DFT results

DFT (r2SCAN) run on CaRhF₆ (No. 149) finished: phonon contribution to the entropy (T = 50 K) = 24.8 J/(mol K), phonon contribution to the entropy (T = 100 K) = 67.2 J/(mol K), phonon contribution to the entropy (T = 200 K) = 146.4 J/(mol K), phonon contribution to the entropy (T = 298 K) = 208.8 J/(mol K), phonon contribution to the entropy (T = 600 K) = 335.2 J/(mol K), phonon contribution to the entropy (T = 1000 K) = 434.4 J/(mol K)
DFT (r2SCAN) run on ZrNi₉Zn₂ (No. 123) finished: distance to the convex hull = 35 meV atom⁻¹, cohesive energy = 4.42 eV/atom, density of states at the Fermi energy = 0.60 per eV per atom, γ_bare = 17.0 mJ/(mol K²), D_calc = 8.93 g/cm3
PBEsol+DMFT run on Y₂FeC₂ (No. 12) finished: electronic specific heat coefficient = 22.430 mJ/(mol K²)
DFT (r2SCAN) run on Ti3CuC (Cmcm) finished: distance to the convex hull = 16 meV atom⁻¹, cohesive energy = 5.61 eV/atom, density of states at the Fermi energy = 0.57 per eV per atom, γ_bare = 6.70 mJ/(mol K²), D_calc = 5.38 g/cm3
DFT (r2SCAN) run on ScHf₅Rh₆ (No. 65) finished: distance to the convex hull = 53 meV atom⁻¹, cohesive energy = 6.62 eV/atom, density of states at the Fermi energy = 0.84 per eV per atom, γ_bare = 23.8 mJ/(mol K²), D_calc = 12.55 g/cm3, formation energy E_f calculated with spin–orbit coupling (SOC) = -0.920 eV/atom
PBEsol+DMFT run on La₃Ni₂N₃P₂ (No. 139) finished: electronic specific heat coefficient = 5.31 mJ/(mol K²)
DFT (r2SCAN) run on Mg2Ni2AuZn5 (P4/mbm) finished: distance to the convex hull = 97 meV atom⁻¹, cohesive energy = 2.56 eV/atom, density of states at the Fermi energy = 0.35 per eV per atom, γ_bare = 8.2 mJ/(mol K²), D_calc = 7.81 g/cm3, formation energy E_f calculated with spin–orbit coupling (SOC) = -0.212 eV/atom
DFT (r2SCAN) run on InNbO₄ (No. 13) finished: average atomic volume at 300 K = 12.19 Å³ per atom, ρ(300 K) = 6.17 g/cm3, bulk modulus K_0 in the static approximation = 182 GPa, incompressibility at 0 K = 178 GPa, incompressibility at 300 K = 177 GPa, heat capacity at constant pressure (T = 300 K) = 114.6 J/(mol K); vs observed: volume 11.96 Å³/atom (diffraction), bulk modulus 179 GPa (powder, synchrotron X-ray diffraction under pressure)
PBEsol+DMFT run on Ni3N (P6322), +3% biaxial strain in the (10-10) plane, other dimensions held finished: electronic specific heat coefficient = 9.792 mJ/(mol K²)
PBEsol+DMFT run on HfTaNbC₃ (No. 44) finished: electronic specific heat coefficient = 4.284 mJ/(mol K²)
DFT (r2SCAN) run on Pd₇InSn₂ (No. 139) finished: distance to the convex hull = 72 meV atom⁻¹, cohesive energy = 4.22 eV/atom, density of states at the Fermi energy = 0.35 per eV per atom, γ_bare = 8.2 mJ/(mol K²), D_calc = 10.19 g/cm3, formation energy E_f calculated with spin–orbit coupling (SOC) = -0.451 eV/atom
PBEsol+DMFT run on Ni₅Cu (No. 123) finished: electronic specific heat coefficient = 113.28 mJ/(mol K²)